Simulation summary

BeZnS$_2$ (P3m1, trigonal), [0001] axis strained uniaxially by -2% / DFT (PBEsol) / isotropic aggregate V$_P$: 6.526 km s⁻¹ / transverse sound velocity v$_t$ of the polycrystalline aggregate: 3.542 km s⁻¹ / θ$_D$ from the mean sound velocity: 462.4 K
rock-salt PbSe (Fm-3m), at 4 GPa / DFT (PBE) / V/N: 27.9 Å³ per atom [measured: PbSe (Fm-3m) at ambient pressure: volume = 28.71 Å³/atom (diffraction)]
1T-HfSe2 (P-3m1), sheet, 2 layers / PBE+D3(BJ) / cleaving energy: 0.45 J m-2
SrCu$_2$Sb$_2$ (P$\bar{3}$m1, trigonal) / PBE+D3(BJ) (remark: doubtful: it includes the strain energy of another functional's geometry) / formation energy from the elements: -0.23 eV/atom
NiCuAl$_2$ (P4/mmm, tetragonal) / DFT (PBEsol) / softest optical mode frequency at q = 0 (negative if unstable): 152.1 cm^-1 / phonon-limited basal-plane resistivity at 300 K: 5.779 μΩ cm / phonon-induced electrical resistivity in the c direction at 300 K: 6.391 μΩ cm / λ$_{ep}$: 0.236 / electronic mean free path ℓ at 300 K: 22.09 nm
Li$_2$PdBr$_6$ (P$\bar{3}$1m, trigonal) / r²SCAN, of the electrons alone, at long wavelengths / Δn: 0.335 / optical refractive index: 2.262
AlB2-type YB$_2$ / DFT-LDA / D(E) averaged from about 0.2 eV below to about 0.2 eV above E$_F$: 0.334 states/eV per atom / avg. Fermi velocity v$_F$: 5.898 10⁵ m/s
ordered Zr$_{0.75}$Hf$_{0.25}$ (Pm$\bar{3}$m, cubic) / revPBE / compression modulus: 91 GPa
ilmenite-type ZnTiO3 (R-3) / DFT (r2SCAN) / V/N: 10.3 Å³ per atom
Ta3NbC4 (P4/mmm) / PET-OMAD-S (machine-learned potential) / compression modulus: 299 GPa
CrSiSe$_3$ (R$\bar{3}$, rhombohedral) / r²SCAN+rVV10 / m$_h$* along the heaviest direction: 15.37 m_e / splitting between the top two valence bands at the VBM: 0.00 eV / smallest vertical gap to the next band up among states near the conduction band edge: 0.24 eV / closest approach in energy of the top valence band to the next lower band around the VBM: 0.00 eV
BaTiWO6 (P6322) / DFT (r2SCAN) / ρ$_{calc}$: 5.80 g/cm^3 / decomposition energy ΔE$_d$ (compound minus competing phases): 33 meV atom⁻¹ / atomization energy per atom: 6.52 eV/atom